Reported measurements

Tl2Ag3P3O12 (C2/c, 80 atoms per cell, 293 K, diffraction) by measurement -> unit cell volume 1053 Å³
LiAlO2 (α, R-3m, hexagonal axes, 12 atoms per cell) by measurement -> unit cell volume 96.54 Å³
C7H11NO4S (P-1, 48 atoms per cell, 296 K, diffraction) by measurement -> unit cell volume 447.5 Å³
Sn (alpha, Fd-3m, 8 atoms per cell, 286 K) by measurement -> unit cell volume 270.8 Å³
CoC34O4 (R-3m, hexagonal axes, Z = 6, 90 K, diffraction) by measurement -> unit cell volume 2763 Å³
MoCl2 (Cmce, 72 atoms per cell, diffraction) by measurement -> unit cell volume 1785 Å³
CaO (Fm-3m, 8 atoms per cell) by measurement -> unit cell volume 111.3 Å³
CoI2 (CdI2 type (C6), P-3m1, Z = 1) by measurement -> unit cell volume 90.9 Å³
Rh (fcc, Fm-3m, 4 atoms per cell, 293 K) by measurement -> unit cell volume 54.74 Å³
TiB2 (C32, P6/mmm, Z = 1) by measurement -> unit cell volume 25.85 Å³
La3Cu4P4O2 (I4/mmm, 26 atoms per cell, X-ray diffraction) by measurement -> unit cell volume 435.3 Å³
HgLu (CsCl type, Pm-3m, Z = 1, 298 K) by measurement -> unit cell volume 46.93 Å³
RhSn (FeSi type (B20), P213, Z = 4) by measurement -> unit cell volume 135.2 Å³
HfFe6Ge6 (P6/mmm, 13 atoms per cell, X-ray diffraction) by measurement -> unit cell volume 177 Å³
SnP2O7 (K6_1, Pa-3, 40 atoms per cell) by measurement -> unit cell volume 508.2 Å³
W3P (tetragonal, I-4, Z = 8) by measurement -> unit cell volume 470.5 Å³
Ta3O7F (Cmmm, Z = 2) by measurement -> unit cell volume 265.6 Å³
CoAl2O4 (spinel, Fd-3m, Z = 8) by measurement -> unit cell volume 533.8 Å³
Ba2GdTaO6 (tetragonal, I4/m, 20 atoms per cell) by measurement -> unit cell volume 306.3 Å³
PH3O4 (P212121, Z = 8, 295 K, diffraction) by measurement -> unit cell volume 557.9 Å³
Ba6Ru2PtCl2O12 (P-3m1, Z = 1, diffraction) by measurement -> unit cell volume 437.9 Å³
Yb5In2Sb6 (Pbam, Z = 2, diffraction) by measurement -> unit cell volume 768.2 Å³
YbAlO3 (Pnma, Z = 4, 295 K) by measurement -> unit cell volume 199.8 Å³
Rb2TiCl6 (K2PtCl6 type (J1_1), Fm-3m, Z = 4) by measurement -> unit cell volume 982.1 Å³
Cs2SnH6O12 (P-3, Z = 1, 150 K, diffraction) by measurement -> unit cell volume 252.5 Å³
C16H16N2O10Zn (P1, 45 atoms per cell, 293 K, diffraction) by measurement -> unit cell volume 430.2 Å³
CuI (marshite, sphalerite type, F-43m, 8 atoms per cell, 299 K, X-ray diffraction) by measurement -> unit cell volume 221.5 Å³
Mo3Si (Pm-3n, 8 atoms per cell, polycrystal) by measurement -> unit cell volume 117.1 Å³
KMgF3 (perovskite, Pm-3m, 5 atoms per cell) by measurement -> unit cell volume 62.71 Å³
LaTiNO2 (alloy, Imma, Z = 4, powder diffraction) by measurement -> unit cell volume 245.9 Å³
KCl (rock-salt, Fm-3m, 8 atoms per cell, extrapolated to 0 K) by measurement -> unit cell volume 241.8 Å³
AmN (NaCl type, Fm-3m, 8 atoms per cell) by measurement -> unit cell volume 124.6 Å³